Calculated properties

Formula & Symmetry & System & experiment & Method & Remark & Formation enthalpy [eV per atom] \\
\hline
TlSnS₂ & R3̄, #148 & - & - & r²SCAN & - & -0.4 \\
Mg₂NCl (magnesium nitride chloride) & P3m1, #156 & - & - & r²SCAN & - & -1.4 \\
HfGe₂O₆ & P3̄1m, #162 & - & - & r²SCAN & - & -2.5 \\
Ta₂B (ditantalum boride) & I4/mcm, #140 & - & - & GGA-PBE & - & -0.5 \\
CoAsO₄ & P312, #149 & - & - & r2SCAN+U & - & -1.3 \\
kagome potassium vanadium antimonide & - & - & - & r²SCAN & - & -0.3 \\
Na₅Lu₃Fe₂O₁₀ & C2/m, #12 & - & - & r2SCAN+U & - & -2.6 \\
In₂(CN₂)₃ & C2/m, #12 & - & - & r²SCAN & - & 0.0 \\
NaTi2O4 & P21/m & - & - & r2SCAN+U & - & -3.0 \\
Cu₂Sb (dicopper antimonide) & P4/nmm, #129 & - & formation enthalpy = -12 kJ/mol, or -0.04 eV/atom (thermochemical compilation) & PET-OMAD-S (machine-learned potential) & - & 0.0 \\
Li3AuO3 & P42/mnm & - & - & r2SCAN+rVV10 & - & -1.5 \\
FeMo₃S₄ & P1̄, #2 & - & - & r²SCAN & - & -0.7 \\
Ba₃SrHg₂Bi₄ & Cm, #8 & - & - & PBE+D3 & - & -0.7 \\
LiBaBiTe & P4/nmm, #129 & - & - & r2SCAN+rVV10 & - & -1.3 \\
Si₂P₂Se & Cc, #9 & - & - & r²SCAN & - & -0.2 \\
ordered InSe₀.₆₂₅S₀.₃₇₅ & - & isolated sheet & - & MACE-MPA-0 (machine-learned potential) & - & -0.5 \\
Ba₁₀LaVO₁₃ & P4mm, #99 & - & - & r2SCAN+U & - & -2.9 \\
Mg₃Si₂GeP₆ & P31m, #157 & - & - & TPSS & doubtful: it includes the strain energy of another functional's geometry & -0.2 \\
Ca3Y(BO3)3 & Cm & - & - & r²SCAN & - & -3.2 \\
Cr₂TcO₆ & P4₂/mnm, #136 & - & - & r2SCAN+U & - & -2.0 \\
VZrCSi & P4/mmm, #123 & - & - & GGA-PBEsol & - & -0.2 \\
Ba₂Mg & I4/mmm, #139 & - & - & r²SCAN & - & 0.0 \\
CuHgPS4 & Pna21 & - & - & r2SCAN+rVV10 & - & -0.3 \\
Ba(OH)₂·H₂O & Cmc2₁, #36 & - & Ba(OH)2(H2O) (phase not stated): formation enthalpy = -299 kcal/mol (298 K) & r2SCAN+rVV10 & - & -1.6 \\
TiMoN & I4₁md, #109 & - & - & GGA-PBE & - & -0.9 \\
CdZn₂S₃ & P3m1, #156 & - & - & r2SCAN+D3(BJ) & - & -0.9 \\
TaZrC₂ & P4̄m2, #115 & - & - & r²SCAN & - & -0.4 \\
KNaTeS₂ & Cmc2₁, #36 & - & - & r²SCAN & - & -0.9 \\
LiZn₄As₃ & Ibca, #73 & - & - & r²SCAN & - & -0.3 \\
NaHf₄IrBi₂ & I4/mcm, #140 & - & - & r²SCAN & - & -0.4 \\
Y₂Zr₃O₉ & P1, #1 & - & - & r²SCAN & - & -3.8 \\
Nb₉O₁₈I₁₀ & P1̄, #2 & - & - & r2SCAN+rVV10 & - & -2.1 \\